{"formula": "film of tetragonal ZrSiS(001) on tetragonal Ba2SnO4(001)", "xc": "r2SCAN+rVV10", "remark": "this method failed a lab check: work of separation", "work of interfacial separation [J m⁻²]": 0.38}
{"formula": "InSn2Se4", "sg": "R-3m", "xc": "DFT (r2SCAN)", "spin polarization of the current (negative for minority spin) [%]": 0.00, "lowest plasma frequency ω_p along any direction [eV]": 2.70, "max. eigenvalue of the ω_p tensor [eV]": 3.30, "resistivity–MFP product [10⁻¹⁶ Ω m²]": 28.1, "ρ_0λ along the optimal transport axis [10⁻¹⁶ Ω m²]": 25.3, "worst-axis ρλ product [10⁻¹⁶ Ω m²]": 36.3}
{"formula": "U3Np2P2", "sg": "C2/m, No. 12", "xc": "DFT (r2SCAN)", "orbital-resolved DOS at E_F for U 6d (eV⁻¹ per U atom)": 0.24, "orbital-resolved DOS at E_F for U 5f (eV⁻¹ per U atom)": 0.84, "orbital-resolved DOS at E_F for Np 6d (eV⁻¹ per Np atom)": 0.10, "orbital-resolved DOS at E_F for Np 5f (eV⁻¹ per Np atom)": 0.98, "orbital-resolved DOS at E_F for P 3p (eV⁻¹ per P atom)": 0.055}
{"formula": "CaY2ZrO6", "sg": "R3, No. 146", "case": "Vac_O, 9b position, fractional coordinates 0.06, 0.67, 0.27, optimal growth conditions for forming the defect", "xc": "r2SCAN with HSE06 band edges", "remark": "further charges may be stable", "E_form (E_F at midgap) [eV]": -0.18}
{"formula": "SrLaAuO3", "sg": "Cmcm, No. 63", "xc": "DFT (r2SCAN)", "theoretical direct gap E_g,dir with spin-orbit coupling included [eV]": 2.54}
{"formula": "ZnFe(CO3)2", "sg": "P-1, No. 2", "case": "temp. 300 K", "xc": "r2SCAN+U", "κ_ph ∥ a [W m-1 K-1]": 5.7, "lattice contribution to the b-axis thermal conductivity [W m-1 K-1]": 5.8, "κ_L along c [W m-1 K-1]": 5.3}
{"formula": "Ba4MgTa10O30", "sg": "Imm2, No. 44", "xc": "DFT (r2SCAN)", "m_e*[100] [mₑ]": 0.38, "b-axis electron effective mass [mₑ]": 0.47}
{"formula": "orthorhombic HoAlO3", "xc": "hybrid DFT (HSE06)", "remark": "4f levels left out", "theoretical band gap E_g [eV]": 7.6}
{"formula": "Pd3PtTe6", "sg": "R3m, No. 160", "xc": "MACE-MPA-0 (machine-learned potential)", "remark": "without LO-TO splitting", "highest Γ-point phonon frequency [cm⁻¹]": 170}
{"formula": "ordered Mg0.25Zn0.75S", "sg": "I-42m, No. 121", "xc": "DFT (r2SCAN)", "fixed-lattice el-ph contribution to dE_g/dT at 300 K [meV/K]": -0.51, "band gap ZPR at fixed lattice parameters [meV]": -127, "vibrational correction to the static bandgap at 300 K without lattice expansion [meV]": -226}
{"formula": "CaSnO3", "sg": "Pnma", "xc": "a hybrid's calculation of manganese's light (HSE06 ΔSCF on r2SCAN+U's structure, scaled to measurement)", "photon energy of Mn(II) emission [eV]": 2.043}
{"formula": "La4Y3ScS8", "sg": "R-3m, No. 166", "xc": "DFT (r2SCAN)", "orbital-resolved DOS at E_F for La 5d (eV⁻¹ per La atom)": 0.80, "orbital-resolved DOS at E_F for La 4f (eV⁻¹ per La atom)": 0.21, "orbital-resolved DOS at E_F for Y 4d (eV⁻¹ per Y atom)": 0.55, "orbital-resolved DOS at E_F for Sc 3d (eV⁻¹ per Sc atom)": 0.91, "orbital-resolved DOS at E_F for S 3p (eV⁻¹ per S atom)": 0.070}